Computed values

Formula & Symmetry & Case & observed & Functional & Remark & Result \\
\hline
K$_2$GeSeS$_2$ & P$\bar{1}$ & - & - & HSE06 & - & calculated band gap 3.26 eV \\
(001)-oriented Ba$_3$SiO surface & Pnma & - & - & r²SCAN+rVV10 & - & surface energy 0.63 J/m2 \\
double perovskite K$_2$LiAlH$_6$ & - & - & - & QSGW & - & calculated smallest direct gap 6.240 eV \\
LiCuO2 & Fd-3m & - & - & r²SCAN+U & - & largest atomic moment 0.99 μB; magnetisation 0.68 T; lead of parallel spins over the best other order 22.7 meV per magnetic atom \\
P2Se7 & P21/c & - & - & r²SCAN+rVV10 & - & volume 28.0 Å³/atom \\
Sc$_2$AuZn$_3$ & Fmmm & - & - & r²SCAN & - & elastic constant (C11) 125 GPa; elastic constant (C12) 52.9 GPa; elastic constant (C13) 54.8 GPa; elastic constant (C22) 207 GPa; elastic constant (C23) 73.2 GPa; elastic constant (C33) 205 GPa \\
Cs$_2$NaVCl$_6$ & Fm$\bar{3}$m & - & - & r²SCAN+U+rVV10 & - & field gradient's asymmetry (V) 0.00; quadrupole coupling size (V) 9.26 MHz; highest NQR line (V) 1.98 MHz; field gradient Vzz (Cl) 9.68 ×10²¹ V/m²; field gradient's asymmetry (Cl) 0.21; quadrupole coupling size (Cl) 19.1 MHz \\
Ta$_3$N$_5$ & Cmcm & - & - & HSE06 & - & calculated least direct gap 2.49 eV \\
Cd2GeAs4 & Pnma & holes & - & r²SCAN+SOC & The undoped crystal's own electrons and holes change the coefficient by 10 μV/K or more up to 10¹⁸ per cm³ at 600 K and up to 10¹⁹ at 900 K, and the second set's often at heavier doping and lower temperature too. Those values, of which some even have their sign reversed, hang on the gap, and on giving electrons and holes the same relaxation time. r2SCAN usually makes a gap too narrow. HSE06 gives these bands a gap of 0.66 eV & Seebeck coefficient at 900 K (doping 1e+18 per cm³) -114 μV/K; Seebeck coefficient at 900 K (doping 1e+19 per cm³) 185 μV/K; Seebeck coefficient at 900 K (doping 1e+20 per cm³) 217 μV/K; Seebeck coefficient at 900 K (doping 1e+21 per cm³) 94 μV/K \\
tetragonal BaNi$_2$As$_2$ & - & - & plasma energy 4.33 eV (single crystal, in the basal plane, 300 K, reflectance) & r²SCAN & - & unscreened plasma energy of free electrons 4.56 eV; least unscreened plasma energy over polarisations 2.79 eV; lowest plasmon 12.85 eV; sunlight absorbed by an opaque piece 48 %; daylight through a 10 nm film 48 %; width of hyperbolic range 0.00 eV \\
BaSrNF & R3m & - & - & r²SCAN & - & electron Frohlich coupling 1.71; electron polaron binding 81 meV; electron polaron mass 0.53 m_e; mean longitudinal polar phonon 47 meV \\
Zr$_3$SiC & Cmcm & - & - & r²SCAN & - & electrons outside the atoms per formula unit 0.02 \\
NaBaAgGeSe$_4$ & I$\bar{4}$ & keeping the NaBaAgSnSe$_4$ lattice & - & TM & - & calculated smallest direct gap 1.363 eV \\
(10$\bar{1}$3)-oriented ordered Li$_2$Mg$_{0.5}$Hg$_{0.5}$ surface & P$\bar{3}$m1 & - & - & r²SCAN & - & work function 3.04 eV \\
K$_3$OI & P4/mmm & - & - & HSE06 & - & calculated band gap 2.25 eV \\
CdZnSe$_2$ & R3m & - & - & HSE06 & - & electronic permittivity 6.13; refractive index 2.48; birefringence 0.021; reflectance below the gap 0.180; electronic polarisability 15.2 Å³ per formula unit \\
SrNiC$_2$ & Amm2 & holes & - & HSE06+SOC & - & highest power factor over relaxation time (with a coefficient of at least 100 microvolt per K, 300 K) 5.7 ×10¹⁰ W/(m K² s) \\
(010)-oriented DyP$_5$ surface & P2$_1$/m & terminated by half a layer of DyP over P, from the bulk band edges & - & r²SCAN & 4f levels left out & surface ionization energy 4.80 eV \\
Ca$_3$Hf$_2$Ge & P2$_1$/m & - & - & r²SCAN & the magnetic order is undecided & net magnetic moment 0.02 μB/atom \\
C16H14F3NO3 & P-1 & - & - & r²SCAN+SOC & - & valence spin splitting 0.00 meV; valence spin splitting coefficient α 0.00 eV Å; conduction spin splitting 0.00 meV; conduction spin splitting coefficient α 0.00 eV Å \\
La$_2$Fe$_3$Al$_9$ & C2/c & - & - & r²SCAN & - & resistivity times mean free path along worst axis 43.7 ×10⁻¹⁶ Ω m²; spin polarisation of current 7 % \\
Ca$_3$Mg & Cmcm & - & - & r²SCAN & - & plasma frequency 2.40 eV; rms Fermi velocity 3.19 ×10⁵ m/s; resistivity times mean free path 30.1 ×10⁻¹⁶ Ω m²; lowest plasma frequency 2.01 eV; highest plasma frequency 2.75 eV; resistivity times mean free path along best axis 23.1 ×10⁻¹⁶ Ω m² \\
Rb$_3$PaU$_2$Te$_6$ & C2/m & - & - & r²SCAN+rVV10 & - & formation energy -1.21 eV/atom \\
(101)-oriented ZrP$_2$S$_8$ surface & P$\bar{4}$n2 & terminated by half a layer of S over S and, on the other side, terminated by half a layer of S over P & - & r²SCAN+rVV10 & - & mean surface energy 0.26 J/m²; mean tensile surface stress averaged over directions 0.2 N/m \\